First-principles data

crystal  symmetry  case  method  remark  result  experiment
monoclinic Ba2NaNi3O6  No. 12  -  DFT-HSE06  -  calculated minimum direct band gap 1.94 eV  -
GdBiCu2O2S2  P4mm  -  DFT-r2SCAN  -  electron density-of-states effective mass 0.33 m_0; 300 K effective density of conduction-band states N_C 4.7e+18 per cm³; gap to the next-higher conduction band in the same spin channel 1.05 eV; hole effective mass m_h* 3.0 m_0; hole DOS effective mass 9.3 m_0; N_v at 300 K 7.1e+20 per cm³  -
La2MnZnN  P4/mmm  -  DFT-r2SCAN  -  shear elastic modulus 48.6 GPa; Young's modulus (Y) 121 GPa; ν 0.25; ρ 6.43 g cm⁻³; K 79.3 GPa; elastic anisotropy index Aᵁ 0.67  -
SbP2O6F  C2/c  -  DFT-r2SCAN  -  V_zz at the Sb nucleus -24.8 ×10²¹ V/m²; EFG asymmetry (Sb) 0.39; Sb quadrupolar coupling constant C_Q (absolute value) 326 MHz; Sb NQR frequency ν_NQR (highest line) 95.2 MHz; V_zz at the P nucleus -6.76 ×10²¹ V/m²; EFG asymmetry (P) 0.60  -
orthorhombic AuEuGe  No. 44  -  DFT-r2SCAN  -  11 component of the elastic stiffness tensor in Voigt notation 150 GPa; 12 component of the elastic stiffness tensor in Voigt notation 43.8 GPa; 13 component of the elastic stiffness tensor in Voigt notation 52.2 GPa; 22 component of the elastic stiffness tensor in Voigt notation 90.4 GPa; 23 component of the elastic stiffness tensor in Voigt notation 51.6 GPa; 33 component of the elastic stiffness tensor in Voigt notation 126 GPa  -
hexagonal Sc5Si3  No. 193  -  BEEF-vdW  -  formation energy per atom -0.75 eV/atom  formation enthalpy -0.9316 eV/atom (solute-solvent drop calorimetry at 1473 K)
orthorhombic Ca3Pd  No. 62  -  DFT-r2SCAN  -  absorption cross section per unit volume of a small sphere in water from 400 to 700 nm 54 μm²/μm³; absorption cross section per unit volume of a small sphere in water from 700 to 1350 nm 5.9 μm²/μm³  -
C10H13NaO9  P-1  -  r2SCAN+rVV10  -  1s orbital population per H atom (occupied states) 0.6; occupied H 1s band center relative to the valence band maximum -5.97 eV; 2p orbital population per C atom (occupied states) 2.6; occupied C 2p band center relative to the valence band maximum -4.63 eV; 2p orbital population per O atom (occupied states) 4.8; occupied O 2p band center relative to the valence band maximum -3.24 eV  -
tetragonal AuCCoLa2  No. 123  -  DFT-r2SCAN  -  d_NN(Co–C) 1.83 Å; d_NN(La–C) 2.69 Å; d_NN(La–Au) 3.25 Å  -
cubic MgOSc3  No. 221  -  DFT-HSE06  -  Poisson's ratio from the Hill-averaged bulk and shear moduli 0.193; isotropic aggregate V_P 7.544 km s⁻¹; polycrystalline transverse sound velocity 4.656 km s⁻¹; Debye temperature from elastic constants 584.2 K  -
monoclinic O11Sr4V4  No. 6  -  DFT-r2SCAN  -  shear elastic modulus 84 GPa; Young's modulus (Y) 211 GPa  -
trigonal Ir2P2Sr  No. 154  -  HSE06 with spin–orbit coupling  -  relaxation-time-normalized electrical conductivity of the undoped crystal at 300 K 0.00031 ×10¹⁸ per Ω m s; relaxation-time-normalized electrical conductivity of the undoped crystal at 600 K 0.11 ×10¹⁸ per Ω m s; relaxation-time-normalized electrical conductivity of the undoped crystal at 900 K 0.94 ×10¹⁸ per Ω m s  -
orthorhombic CuLuS3Sr  No. 63  -  r2SCAN shifted to the HSE06 gap  -  calculated optical absorption onset relative to E_g 0.76 eV; photon energy hν at the 10 per micron onset of direct absorption 4.15 eV; direct contribution to the absorption coefficient at 589 nm 0.00 per μm; maximum theoretical PV efficiency for a 0.5-micrometer-thick absorber (direct absorption only) 4.3 %  -
orthorhombic InMnSe3Zr  No. 63  -  DFT-r2SCAN  has imaginary modes  minimum phonon frequency (negative if imaginary) -12 cm-1; phonon cutoff frequency 260 cm-1  -
orthorhombic Ba3In9Pd2  No. 71  -  DFT-r2SCAN  -  5p orbital population per Ba atom (occupied states) 5.9; mean energy of the filled barium 5p states measured from the Fermi level -13.82 eV; 4d orbital population per Pd atom (occupied states) 9.4; mean energy of the filled palladium 4d states measured from the Fermi level -2.76 eV; 5s orbital population per In atom (occupied states) 1.2; mean energy of the filled indium 5s states measured from the Fermi level -5.57 eV  -
orthorhombic GeNbNi  No. 62  -  DFT-r2SCAN  -  cell volume per atom 14.1 Å^3/atom  -
rhombohedral LiSc2Te4  No. 166  -  DFT-r2SCAN  -  ρ 5.04 g cm⁻³; energy relative to the most stable decomposition products 77 meV/atom; E_coh per atom 3.90 eV/atom; density of states at the Fermi energy 0.35 per eV per atom  -
a-Ge0.36Te0.27As0.21S0.16  -  -  r2SCAN+rVV10  a learned potential made the glass  mass density 4.845 g cm⁻³; Young's modulus (Y) 30.828 GPa; average coordination number 2.940; mean bond length ⟨d⟩ 2.516 Å; energy of formation ΔE_f -0.003 eV/atom  -
AuCu–β-Ga2O3(100) interface  -  -  r2SCAN with HSE06 band edges  this method failed its lab check  n-SBH 0.83 eV; p-SBH 3.36 eV  -
Nd2HgO4  C2/m  -  DFT-r2SCAN  -  average net Bader charge per Nd atom 2.20 e; average net Bader charge per Hg atom 0.83 e; average net Bader charge per O atom -1.31 e  -
orthorhombic Ag3CsGd2Se5  No. 63  T = 300 K  r2SCAN+rVV10  -  size of cubic forces relative to harmonic forces in per cent for classical thermal motion 23; four-phonon percentage of the total scattering rate of heat-carrying phonons 12; off-diagonal contribution to lattice thermal conductivity in percent 16  -
orthorhombic Au2O7Se2  No. 32  chlorine-for-oxygen substitution, Wyckoff site 2a, x = 0, y = 0, z = 0.69  DD-RSH-CAM  -  (0/+) donor level above the valence band 2.62 eV; (0/+) donor level below the conduction band 1.54 eV; (-/0) acceptor level above the valence band 2.87 eV; (-/0) acceptor level below the conduction band 1.29 eV  -
InGaZnO4  -  neutral O vacancy (on the site with bonds of Zn 1.98, In 2.15, In 2.17, In 2.17 Å), ordered crystalline, charge 0  RPA+ on r2SCAN's orbitals  this method missed its lab check  formation energy with respect to 1/2 O2 in the gas phase 4.62 eV  -
Hf8Bi  I4/mmm  -  DFT-r2SCAN  -  cell volume per atom 22.6 Å^3/atom  -
tetragonal PdPtTi2  No. 123  -  DFT-r2SCAN  -  density of states at the Fermi level with spin-orbit coupling 0.73 per eV per atom  -
K2PtS2(013)/GST124(0001) stack  -  -  r2SCAN+rVV10 with HSE06 band edges  -  valence band offset ΔE_v (positive if lower in GeSb2Te4) -0.543 eV; conduction band offset ΔE_c (positive if lower in GeSb2Te4) 1.63 eV  -
hexagonal InSc3(0001) surface  No. 194  InSc3-terminated, with InSc3 beneath  DFT-r2SCAN  -  surface energy γ 1.19 J m⁻²  -
CsPtUSe3  Cmcm  -  r2SCAN+rVV10  -  calculated electronic band gap 0.00 eV  -
orthorhombic CeNp3S4  No. 65  -  DFT-r2SCAN  -  unsigned on-site spin magnetic moment (Ce, w/ SOC) 0.91 Bohr magnetons; unsigned on-site spin magnetic moment (Np, w/ SOC) 3.49 Bohr magnetons  -
orthorhombic Ge2RhTb  No. 71  -  DFT-r2SCAN  -  cell volume per atom 18.8 Å^3/atom  -
arsenopyrite iron arsenic sulfide(100) surface  -  non-spin-polarized  r2SCAN+rVV10  -  E_vac − E_VBM 5.17 eV  -
tetragonal Hf2Ni9Zn  No. 123  -  r2SCAN with spin–orbit coupling  -  spin magnetization μ₀M 0.10 T  -